Calculated properties

crystal & symmetry & case & functional & remark & result & expt. \\
\hline
potassium plutonium hafnium telluride K2PuHfTe4 & P2/m & - & r2SCAN+rVV10 & - & enthalpy of formation -1.25 eV per atom & - \\
Nb4N5 (001) on top of HgCdTe2 (100) [zincblende (110)] & - & - & r2SCAN+rVV10 with HSE06 band edges & this method failed a lab check: a barrier's change between two metals on one substrate & electron injection barrier -0.21 eV; hole injection barrier 0.64 eV & - \\
GeO2 & C2/c & - & DFT-r2SCAN & - & E_above_hull 114 meV per atom; E_coh 4.89 eV per atom; density ρ 3.03 g cm⁻³ & GeO2 (phase not stated): cohesive energy 340.9 kcal/mol, density 4.228 g/cm³ (298 K) \\
potassium cobalt oxide K6Co2O5 & P42/mnm & - & r2SCAN+U & elastically unstable & elastic constant C11 55.2 GPa; elastic constant C12 30.4 GPa; elastic constant C13 28.9 GPa; elastic constant C33 91.8 GPa; elastic constant C44 -2.2 GPa; elastic constant C66 24.2 GPa & - \\
Co4RuGa & C2/m & (11-2) surface & DFT-r2SCAN & - & WF 4.77 eV & - \\
YPd5Al2 intermetallic & I4/mmm & isolated Nb solute atom & DFT-r2SCAN & it replaces Y; with a chemical potential of -2.23 eV for the replaced atom & heat of solution with respect to the pure elemental solute 0.07 eV & - \\
Lu2O2(SO4) & C2/c & - & DFT-HSE06 & - & computed minimum direct band gap 7.32 eV; computed energy gap including spin-orbit interaction 7.20 eV & - \\
barium silver selenide BaAgSe2 & P4/nmm & - & r2SCAN+rVV10 & - & CIELAB lightness L* 45; redness (a*) 12; color parameter b* -10; chroma C* 16 & - \\
TaNiIrAl & F-43m & - & r2SCAN+SOC & - & net spin magnetization 0.19 T & - \\
bismuth tin telluride Bi2Sn2Te5 & P-3m1 & - & HSE06+D3 & - & enthalpy of formation -0.28 eV per atom & - \\
BiGaTeO6 & P312 & substitutional Pb on the Bi site, in the growth regime where the defect forms most readily & r2SCAN with HSE06 band edges & - & formation energy at the VBM for charge state 0 0.91 eV; formation energy at the VBM for charge state -1 1.92 eV & - \\
lime (CaO) & - & - & rev-vdW-DF2 & - & volume 13.8 Å³ per atom & volume 13.92 Å³/atom (300 K, diffraction) \\
scandium platinum selenide Sc2PtSe & Cmcm & - & DFT-r2SCAN & metallic, and in good metals electrons carry most of the heat & Pugh ratio (K/G) 2.50; longitudinal sound velocity 4.49 km s⁻¹; transverse speed of sound 2.30 km s⁻¹; average acoustic velocity 2.57 km s⁻¹; characteristic Debye temperature Θ 283 K; glass limit of κ_lat 0.69 W/mK & - \\
thallium mercury ruthenium chloride TlHgRuCl6 & C2 & - & r2SCAN+rVV10 & - & magnetization 0.049 T & - \\
Mo4TiSe8Te2 & P3m1 & - & DFT-HSE06 & - & computed Eg 0.00 eV & - \\
TiV3Ru4 intermetallic & Im-3m & - & DFT-PBEsol & - & magnetic moment per atom 0.07 μB/atom & - \\
β-K2CO3 & C2/c & substitutional Na on the K site, 4a (0, 0, 0), allowed μi giving the lowest defect ΔHf & r2SCAN with HSE06 band edges & - & formation energy at the VBM for charge state +1 -1.18 eV; formation energy at the VBM for charge state 0 -0.04 eV; formation energy at the VBM for charge state -1 5.88 eV; formation energy at the VBM for charge state -2 12.35 eV & - \\
barium lanthanum iron sulfide BaLa2FeS5 & I4/mcm & FM spin arrangement & MS-B86bl & - & magnetic moment per atom 0.44 μB/atom & - \\
KCu2ICl2 & P21/m & - & r2SCAN+rVV10 & - & mean Bader basin volume V_Bader of K 21.1 Å³; mean Bader basin volume V_Bader of Cu 13.1 Å³; mean Bader basin volume V_Bader of I 41.3 Å³; mean Bader basin volume V_Bader of Cl 29.0 Å³ & - \\
BaYCu2Sn2 intermetallic & P-3m1 & - & PET-MAD-S 1.6 (machine-learned potential) & - & volume 25.5 Å³ per atom & - \\
FrAu & Cmcm & - & DFT-r2SCAN & - & number of electrons in occupied 5d states per Au atom 9.9; centroid of the occupied Au 5d PDOS (EF = 0) -3.39 eV & - \\
SrGdO(BO3) & Pnma & - & DFT-r2SCAN & - & E_above_hull 0.0 meV per atom; E_coh 6.64 eV per atom; density ρ 5.40 g cm⁻³ & - \\
strontium calcium vanadium oxide SrCa2V2O8 & R-3 & - & DFT-r2SCAN & - & u_rms of Sr along c at 298 K 0.073 Å; rms vibrational amplitude of strontium in a direction perpendicular to c at 298 K 0.148 Å; u_rms of Ca along c at 298 K 0.083 Å; rms vibrational amplitude of calcium in a direction perpendicular to c at 298 K 0.096 Å; u_rms of V along c at 298 K 0.070 Å; rms vibrational amplitude of vanadium in a direction perpendicular to c at 298 K 0.077 Å & - \\
TaNi14Zn intermetallic & P4/mmm & neutral Zn on the Ni site (site 5 of 5), 32-atom host supercell & DFT-PBEsol & - & D(E) averaged from about 0.4 eV below to about 0.4 eV above EF 1.309 states/eV per atom; spin polarization near the Fermi level -34.18 %; total spin moment per cell 8.232 Bohr magnetons; largest atomic spin magnetic moment 0.691 Bohr magnetons & - \\